DFT results

DFT (r2SCAN) run on sodium copper oxide (NaCuO) (I4/mmm), neutral vacancy on the Cu sublattice, μ_Cu at the Cu-rich limit finished: formation energy before geometry optimization = 1.86 eV, change in net magnetisation = 0.9 μ_B
HSE06+SOC run on claudetite (arsenic trioxide), free carriers (electrons) finished: Seebeck coefficient α for a doping density of 1e+18/cm³ at 900 K = -700 uV/K, Seebeck coefficient α for a doping density of 1e+19/cm³ at 900 K = -502 uV/K, Seebeck coefficient α for a doping density of 1e+20/cm³ at 900 K = -307 uV/K, Seebeck coefficient α for a doping density of 1e+21/cm³ at 900 K = -134 uV/K
DFT (r2SCAN) run on molybdenum mononitride (P63/mmc), +1.2% (11-20) biaxial strain finished: volume = 10.2 Å3/atom [experiment: unstrained MoN (P63mc): volume = 10.01 Å³/atom (diffraction)]
r²SCAN+rVV10 run on monolayer ZrS2/As(01-12) interface finished: unrelaxed W_sep = 0.350 J m-2, height of the monolayer above the substrate surface = 3.253 Å, work function Φ of the contact = 4.654 eV
r²SCAN+rVV10 run on C2/m Lu2Si2O7(110) on R-3c IrF3(11-20) finished: work of separation W_sep = 2.11 J m-2, shortest film–substrate distance = 2.03 Å, interface dipole potential = -1.66 eV
r²SCAN with HSE06 band edges run on Zn2AlO2N (Cmc21), antisite N on the O sublattice finished: N_unpaired (q = +1) = 2, N_unpaired (q = 0) = 1, N_unpaired (q = -1) = 0.00
DFT (r2SCAN) run on osmium germanide (OsGe) (P213) finished: shear modulus = 72 GPa, Young's modulus = 194 GPa
r²SCAN+rVV10 run on intermetallic Ba2RhPt (R3m) finished: avg. Bader charge (Ba) = 0.92 e, avg. Bader charge (Rh) = -0.72 e, avg. Bader charge (Pt) = -1.12 e
DFT (r2SCAN) run on hafnium palladium arsenide (HfPdAs) (P-62m) finished: volume = 17.0 Å3/atom
r²SCAN+rVV10 run on potassium plutonium sulfide (KPuS2) (R-3m) finished: formation energy per atom = -1.97 eV atom⁻¹
HSE06+SOC run on CdZnO (Cd content 25%)/MgZnO (Mg content 18.75%) heterostructure on ZnO(0001) finished: electron barrier from Cd0.25Zn0.75O into Mg0.1875Zn0.8125O = 0.791 eV, theoretical energy gap of Cd0.25Zn0.75O = 1.862 eV, theoretical energy gap of Mg0.1875Zn0.8125O = 2.857 eV
r²SCAN+rVV10 run on SbSe2 (C2/m) finished: volume = 27.4 Å3/atom
DFT (r2SCAN) run on tin germanide (SnGe2) (Imm2) finished: density ρ = 5.47 g/cm³, energy relative to competing phases = 38 meV atom⁻¹, cohesive energy per atom = 3.64 eV atom⁻¹, density of states at the Fermi level = 0.01 per eV per atom
r²SCAN+U run on BiMnIrO6 (P42nm) finished: Fermi-level density of states = 0.13 per eV per atom
DFT (r2SCAN) run on intermetallic CoGa2 (I4/mmm) finished: electric field gradient V_zz at Co = -3.03 ×10²¹ V/m², asymmetry parameter η of the Co EFG tensor = 0.06, magnitude of e²qQ/h at the Co site = 30.8 MHz, highest Co NQR frequency = 6.60 MHz
DFT (r2SCAN) run on intermetallic CaCu2GaAl (Imm2) finished: hyperbolic window width = 0.00 eV, mean imaginary dielectric constant ε₂ due to interband transitions at wavelengths of 800 to 2500 nm = 23